Measured properties

According to lab measurements, Hg2Cl2 (calomel, tetragonal, I4/mmm, 8 atoms per cell) has a volume of the conventional unit cell of 215.6 Å³. In the laboratory, RbCsMn2Cl6 (P63/mmc, Z = 8, X-ray powder diffraction) shows a volume of the conventional unit cell of 2163 Å³. In the laboratory, ThCd2 (AlB2 type, P6/mmm, Z = 1) shows a volume of the conventional unit cell of 76.23 Å³. In the laboratory, BaZrS3 (distorted perovskite (GdFeO3 type), Pnma, 20 atoms per cell, single crystal, 100 K, Pnma setting, single-crystal X-ray diffraction) shows a volume of the conventional unit cell of 491.8 Å³.